At the BLYP level, the point defect Te(Br) in a sheet of Sc2O2ClBr (1 out of 4) shows a theoretical largest Eg near the Fermi energy of 1.658 eV and a theoretical HOMO-LUMO gap of 0.000 eV.
According to GW (G0W0 from r2SCAN), the point defect Se(Te) (next to 6 Pb) in Pb2SnSTe2 [P3m1, No. 156] (1 out of 8) (remark: doubtful: the cells may differ in a second way, such as a distortion that only some of them made, so their differences needn't come from the stated change) has a theoretical largest Eg near the Fermi energy of 0.484 eV and a theoretical HOMO-LUMO gap of 0.484 eV.
At the DD-r2SCANH level, the point defect Ti(Al) in BiAlO3 [P4mm, No. 99] (1 out of 8) shows a theoretical largest Eg near the Fermi energy of 2.372 eV, a theoretical HOMO-LUMO gap of 0.957 eV, a net μ_spin per cell of 1 μ_B and a largest local spin magnetic moment μ_spin of 0.658 μ_B.
At the HSE06 level, potassium niobium oxide [Amm2, No. 38] shows a theoretical largest Eg near the Fermi energy of 3.421 eV and a theoretical HOMO-LUMO gap of 3.421 eV.
At the HSE06 level, the point defect Ga(Mg) in trirutile MgBi2O6 (1 out of 4) shows a theoretical largest Eg near the Fermi energy of 0.555 eV and a theoretical HOMO-LUMO gap of 0.000 eV. As measured, undoped MgBi2O6 (P42/mnm) has a band gap of 1.8 eV (powder, optical band gap).
According to r2SCAN+D4, Ag2ZnSiO4 [Pc] has a theoretical largest Eg near the Fermi energy of 1.055 eV and a theoretical HOMO-LUMO gap of 1.055 eV.
At the HSE06 level, the neutral point defect v(O) (site 3 of 3) in keatite (silicon dioxide) (36-atom supercell) shows a theoretical largest Eg near the Fermi energy of 6.739 eV and a theoretical HOMO-LUMO gap of 6.739 eV. Experimentally, undoped SiO2 (phase not stated) has a band gap of 9.0 eV (indirect).
According to HSE06, Ti2Pd2InSb [Fdd2] has a theoretical largest Eg near the Fermi energy of 0.748 eV and a theoretical HOMO-LUMO gap of 0.748 eV.
According to HSE06, Te substituting for S (site 2 of 2) in Cd5OS4 [I-4m2] (1 in 12) has a theoretical largest Eg near the Fermi energy of 1.519 eV and a theoretical HOMO-LUMO gap of 1.519 eV.
According to HSE06, the point defect S(O) in H2Cu3O2F4 [P21/c, No. 14] (1 out of 8) (remark: not the ground state; doubtful) has a theoretical largest Eg near the Fermi energy of 3.437 eV, a theoretical HOMO-LUMO gap of 3.437 eV, a net μ_spin per cell of 10 μ_B and a largest local spin magnetic moment μ_spin of 0.801 μ_B.
At the r2SCAN level, the point defect Cs(Ba) (7-fold site) in Ba3VO6 [Cmc21, No. 36] (Cs doping level: 16.7%) shows a theoretical largest Eg near the Fermi energy of 2.428 eV and a theoretical HOMO-LUMO gap of 0.521 eV.
At the r2SCAN level, ScAl4N5 [Cm, No. 8] shows a theoretical largest Eg near the Fermi energy of 3.442 eV and a theoretical HOMO-LUMO gap of 3.442 eV. Experiment gives Sc0.20Al0.80N (wurtzite, P63mc) a band gap of 5.4 eV (film, optical absorption).